Simulation summary

Formula & Space group & System & experimental value & Method & Remark & Result \\
\hline
MnCo2Al4 & R-3m & - & - & r2SCAN & - & density of electronic states at ε$_{F}$ 0.33 per eV per atom \\
orthorhombic Mg$_{5}$Pt$_{6}$In & Immm & - & - & r2SCAN & - & CIE 1976 lightness 81; CIELAB a* 1; b* (CIELAB color) 1; chroma C* 2 \\
orthorhombic LaAgSnSe$_{3}$ & Pnma & - & - & r2SCAN+rVV10 & - & shortest Ag–Se bond length 2.57 Å; shortest Sn–Se bond length 2.79 Å; shortest La–Se bond length 2.94 Å \\
cotunnite HfO$_{2}$ & Pnma & T/K = 600 & - & r2SCAN & - & force from third-order IFCs as % of that from second-order IFCs at classical thermal displacements 14; four-phonon percentage of the total scattering rate of heat-carrying phonons 16; coherence contribution to lattice thermal conductivity in percent 19 \\
monoclinic La$_{3}$Zn$_{4}$In$_{2}$ & C2/m & - & - & r2SCAN & - & magnetic moment 0.13 Bohr magnetons per atom \\
C2/c Nb$_{2}$O$_{5}$(100)/Cmc2$_{1}$ Ge$_{2}$ON$_{2}$(110) interface & - & - & - & r2SCAN+rVV10 with HSE06 band edges & - & valence-band edge of Nb$_{2}$O$_{5}$ above that of Ge$_{2}$ON$_{2}$ -0.47 eV; conduction-band edge of Nb$_{2}$O$_{5}$ above that of Ge$_{2}$ON$_{2}$ -0.83 eV \\
monoclinic Cr$_{2}$SnGeO$_{8}$ & C2/m & - & - & r2SCAN+U & - & atomic volume 10.2 Å³ per atom \\
hexagonal Zr$_{2}$V$_{3}$Ru & P6$_{3}$/mmc & - & - & r2SCAN & - & mean net atomic charge of Zr from Bader analysis 1.20 e; mean net atomic charge of V from Bader analysis -0.06 e; mean net atomic charge of Ru from Bader analysis -2.23 e \\
hexagonal Zr$_{5}$Sn$_{3}$Se (11$\bar{2}$2) surface & P6$_{3}$/mcm & terminated by Sn over 2 Zr & - & r2SCAN & - & isotropic surface stress f (tensile positive) 1.7 N/m \\
HgCoBr4 & P-42c & - & - & r2SCAN+U+rVV10 & - & mean net atomic charge of Hg from Bader analysis 0.70 e; mean net atomic charge of Co from Bader analysis 1.09 e; mean net atomic charge of Br from Bader analysis -0.45 e \\
tetragonal MnPdAuZn & I$\bar{4}$m2 & - & - & r2SCAN & - & CIE 1976 lightness 78; CIELAB a* 4; b* (CIELAB color) 6; chroma C* 7 \\
HfSnO4 & I-4m2 & O 1s core level & - & HSE06 & - & binding energy below the valence band edge 526.43 eV \\
Fe2CoPt3 & P2/m & - & - & PBEsol & without LO-TO splitting & ω$_{max}$(Γ) 253 cm^-1 \\
triclinic CuMn$_{2}$CrO$_{6}$ & P1 & - & - & r2SCAN+U & - & C$_{24}$ 22.9 GPa; C$_{25}$ -10.8 GPa; C$_{26}$ 1.5 GPa; C$_{34}$ 33.0 GPa; C$_{35}$ -18.6 GPa; C$_{36}$ 4.5 GPa \\
bilayer with ZrSSe on top of WTeS & - & - & - & r2SCAN+rVV10 with HSE06 band edges & this method failed a lab check: barrier for holes & valence-band edge of WTeS above that of ZrSSe 0.268 eV \\
hexagonal SrAuSi & P$\bar{6}$m2 & - & - & LDA & without LO-TO splitting & ω$_{max}$(Γ) 303 cm^-1 \\
monoclinic C$_{10}$H$_{14}$CuIS$_{2}$ & C2/m & holes & - & HSE06 + SOC & The holes are so heavy that they may hop rather than move in bands, which the calculation assumes & thermoelectric power at 600 K and a carrier density of 1e+18 cm⁻³ 708 uV/K; thermoelectric power at 600 K and a carrier density of 1e+19 cm⁻³ 509 uV/K; thermoelectric power at 600 K and a carrier density of 1e+20 cm⁻³ 308 uV/K; thermoelectric power at 600 K and a carrier density of 1e+21 cm⁻³ 86 uV/K \\
K2TcF6 & P-3m1 & - & - & r2SCAN & - & maximum phonon frequency 632 cm^-1; maximum ω$_{LO}$(Γ) 631 cm^-1; average phonon frequency ⟨ω⟩ 246 cm^-1; Debye temperature from the mean phonon frequency 472 K; maximum phonon gap 223 cm^-1; E$_{ZPE}$ 45.7 meV atom⁻¹ \\
rhombohedral MgB & R$\bar{3}$m & - & - & r2SCAN+rVV10 & - & interlayer slip barrier per unit area 3.73 meV Å⁻²; energy barrier for interlayer sliding at the more resistant gap if two exist 3.73 meV Å⁻² \\
rhombohedral RbAlIn$_{2}$I$_{6}$ & R3 & - & - & HSE06 & - & lowest optical-branch frequency at the BZ center (negative for an imaginary mode) 23.01 cm^-1 \\
orthorhombic Bi$_{2}$SeS$_{2}$ & Pnma & - & - & phonons at Γ and the response to a field (r2SCAN+rVV10) & - & total (electronic + ionic) dielectric constant passed to AMSET 64.4; effective PO phonon energy ħω_PO 23 meV \\
tetragonal Sr$_{2}$Cr$_{3}$As$_{2}$O$_{2}$ & I4/mmm & - & Debye temperature 320.3 K (tetragonal Sr2Mn3As2O2-type, ceramic, calorimetric, relaxation calorimetry) & r2SCAN & metallic, and in good metals electrons carry most of the heat & Pugh ratio (K/G) 1.37; longitudinal wave velocity 5.18 km/s; transverse sound velocity 3.15 km/s; average sound velocity 3.48 km/s; characteristic Debye temperature Θ 403 K; minimum lattice thermal conductivity 0.97 W m⁻¹ K⁻¹ \\
monoclinic Hg$_{2}$Ge$_{2}$P$_{3}$Sb & C2 & constrained to the Hg$_{2}$Ge$_{2}$P$_{3}$As lattice & - & PBEsol & - & lowest optical-branch frequency at the BZ center (negative for an imaginary mode) 25.77 cm^-1 \\
cubic Ba$_{2}$TaSnO$_{6}$ & Fm$\bar{3}$m & - & - & r2SCAN+D3(BJ)-ATM & - & atomic volume 14.9 Å³ per atom \\